B2 LuPd, pH: 7 | a Pourbaix diagram (r²SCAN, with tabulated energies of ions and oxides) | Pourbaix decomposition energy at pH 7 and 0 V 2.07 eV per atom | atomic fraction lost to dissolution or gas evolution at pH 7 and 0 V (excluding O and H) 50 % | volume ratio of oxygen-containing solid products to the parent phase at pH 7 and 0 V 0.0
SrAl2 (#74), pH: 7 | a Pourbaix diagram (r²SCAN, with tabulated energies of ions and oxides) | Pourbaix decomposition energy at pH 7 and 0 V 4.53 eV per atom | atomic fraction lost to dissolution or gas evolution at pH 7 and 0 V (excluding O and H) 33 %
Sr2Mg14Cd3 (R-3m), pH: 7 | a Pourbaix diagram (r²SCAN, with tabulated energies of ions and oxides) | Pourbaix decomposition energy at pH 7 and 0 V 3.61 eV per atom | atomic fraction lost to dissolution or gas evolution at pH 7 and 0 V (excluding O and H) 100 % | volume ratio of oxygen-containing solid products to the parent phase at pH 7 and 0 V 0.0